Sn3Si2Ge (Imm2), -1% biaxial strain in the (001) plane by DFT (r2SCAN) => volume 27.2 Å³ per atom
ErPt3 (#221) by rev-vdW-DF2 => volume 16.9 Å³ per atom; vs experimental value: volume 16.63 Å³/atom (diffraction)
CaSeO4 (P21/c) by DFT (r2SCAN) => volume 14.3 Å³ per atom
KPaBr5 (#15) by r2SCAN+rVV10 => volume 36.4 Å³ per atom